formula  space group  system  theory  remark  result  lab value
YIrIn₄Ga  P4/mmm  -  DFT-r2SCAN  -  maximum ρλ over the transport axes 22.9 ×10⁻¹⁶ Ω m²  -
Nb2IrPd  P4/mmm  (110) surface, 7.9 Å film  DFT-r2SCAN  -  density of electronic states g(E) within roughly 0.2 eV on either side of the Fermi level 0.816 states/eV per atom  -
MgBeSi₂Sb₄  I4̄  -  DFT-r2SCAN  -  ρ 4.38 g/cm3; formation energy with respect to competing phases 104 meV/atom; cohesive energy 3.14 eV atom⁻¹  -
ZrCo2GaAl4  I4/mmm  -  DFT-r2SCAN  -  Fermi-level density of states 0.36 per eV per atom  -
InGa₂Sb₃  I4̄m2  -  DFT-PBEsol  -  heat of formation -0.1 eV atom⁻¹  -
Cu₂InO₄  I4₁/a  -  DFT-r2SCAN  -  volume per atom 10 A^3/atom  -
CuAg₃Au₄  I4/mmm  -  DFT-r2SCAN  -  V_zz(Cu) -0.84 ×10²¹ V/m²; electric field gradient asymmetry η at the copper nucleus 0.00; magnitude of the Cu quadrupole coupling constant 4.49 MHz; highest ν_NQR(Cu) 2.24 MHz  -
CrNbSe₄S  P2₁/m  T/K = 300  r2SCAN+rVV10  -  median phonon MFP for thermal transport 37 nm; median speed of heat-carrying phonons 1.9 km/s; median τ of heat-carrying phonons 18 ps  -
NaOsO₂F₂  P2₁/c  -  DFT-HSE06  -  computed minimum direct band gap 2.11 eV  -
C₁₃H₁₃NO₃  P2₁  -  r2SCAN+rVV10  -  ΔE_hull 236 meV/atom; cohesive energy 4.98 eV atom⁻¹; ρ 1.44 g/cm3  -
HoPt  Pnma  -  DFT-r2SCAN  -  reflectance at 450 nm 48 %; reflectance at 550 nm 42 %; reflectance at 633 nm 45 %; reflectance at 650 nm 46 %  -
C₂₂H₂₈CoN₂O₁₀  P1̄  -  r2SCAN+rVV10  -  nitrogen site moment 0.03 Bohr magnetons; cobalt site moment 2.58 Bohr magnetons  -
Na₂SiTeO₆  R3  ion: Na, by: vacancy, directions: 1  a search for hops corrected in HSE06 (with a learned potential, which alone relaxed some or all structures)  -  E_m(V_Na) along the lowest-barrier path (HSE06) 0.38 eV  -
Nb3WMo4  P4/mmm  -  rev-vdW-DF2  -  density of electronic states g(E) within roughly 0.2 eV on either side of the Fermi level 0.544 states/eV per atom  -
BaAl(BO3)F2  P-62c  F vacancy  r2SCAN with HSE06 band edges  further charges may be stable  emission linewidth at 300 K for hole capture by the 0 charge state 0.88 eV  -
NaEuS₂  R3̄m  -  DFT-r2SCAN  -  imaginary part of the dielectric constant due to interband transitions at 0.5 eV 4.0; imaginary part of the dielectric constant due to interband transitions at 0.75 eV 3.8; imaginary part of the dielectric constant due to interband transitions at 1 eV 3.1; imaginary part of the dielectric constant due to interband transitions at 1.25 eV 3.9; imaginary part of the dielectric constant due to interband transitions at 1.5 eV 2.3; imaginary part of the dielectric constant due to interband transitions at 2 eV 2.4  -
film of CdCN₂(011̄2) on KErTe₂(101̄1)  -  -  r2SCAN+rVV10  -  work of separation W_sep 0.388 J m-2; minimum interfacial distance 2.80 Å; interface dipole potential 1.08 eV  -
Sr₂CoScO₆  C2/m  -  r2SCAN+U  -  reflectance at 450 nm 18 %; reflectance at 550 nm 26 %; reflectance at 633 nm 26 %; reflectance at 650 nm 26 %  -
film of Co₂MnSi(110) on Pd(110)  -  -  r2SCAN+rVV10  -  work of separation W_sep 4.29 J m-2; minimum interfacial distance 2.44 Å; Φ(Co₂MnSi) − Φ(Pd) -0.09 eV  -
Hg2GeTe4  I-4  temperature: 300  DFT-r2SCAN  -  c-axis phonon thermal conductivity κ_ph at T = 300 K (Boltzmann transport equation, r²SCAN meta-GGA) 0.81 W/mK  thermal conductivity = 1 W/(m K) (polycrystal, 323 K, less the electrons' part)
YHBrI  P63mc  at 3 GPa  DFT (LDA)  -  lowest ω_opt(Γ) (< 0 if imaginary) 30.12 cm-1  -
Sc₃Ir₅Si₂  P4/mbm  -  DFT-r2SCAN  -  V_zz(Si) -1.51 ×10²¹ V/m²  -
TaNb₄MoC₃  Cm  -  DFT-PBEsol  -  volume per atom 14 A^3/atom  -
In₂CrTeO₈  Cmmm  T/K = 600  DFT-r2SCAN  -  frequency below which phonons contribute 50% of κ_L in 100 nm grains 102 cm-1; frequency below which phonons contribute 90% of κ_L in 100 nm grains 267 cm-1  -
rhodium germanide  Pnma  (011) surface plane, terminated by Ge over Rh  DFT-r2SCAN  -  surface energy 1.3 J m-2  -
TaFe₄Si  Cmc2₁  -  DFT-r2SCAN  -  shear modulus 109 GPa; Young's modulus 278 GPa  -
Y₂CuSn₂  C2/m  -  DFT-r2SCAN  -  magnetic moment per atom 0.1 μB per atom  -
Hf2ON2  C2  -  DFT-r2SCAN  -  E(VB) − E(VB−1) 0.03 eV  -
Ge₂MoO₆  C2/c  (100) surface plane, terminated by a half-occupied layer of O over Ge, a half-occupied layer of O and O  r2SCAN+U  -  mean in-plane tensile surface stress 0.7 N/m  -
Na₅Eu₄Si₄O₁₆F  I4̄  -  DFT-r2SCAN  -  r.m.s. amplitude of thermal vibration of Na along the c-axis at T = 298 K 0.183 Å; root mean square atomic displacement (Na, ⊥ c, 298 K) 0.120 Å; r.m.s. amplitude of thermal vibration of Eu along the c-axis at T = 298 K 0.074 Å; root mean square atomic displacement (Eu, ⊥ c, 298 K) 0.070 Å; r.m.s. amplitude of thermal vibration of Si along the c-axis at T = 298 K 0.065 Å; root mean square atomic displacement (Si, ⊥ c, 298 K) 0.073 Å  -
BaZnGa  C2/m  -  DFT-PBEsol  -  lowest ω_opt(Γ) (< 0 if imaginary) 63.54 cm-1; dimensionless electron–phonon coupling λ_el-ph 1.131; 300 K electron mean free path 1.989 nm  -
CaS(100) on cubic PbTiO₃(100)  -  -  r2SCAN+rVV10 with HSE06 band edges  -  ΔE_v (CaS relative to PbTiO₃) 1.26 eV; ΔE_c (CaS relative to PbTiO₃) 1.95 eV  -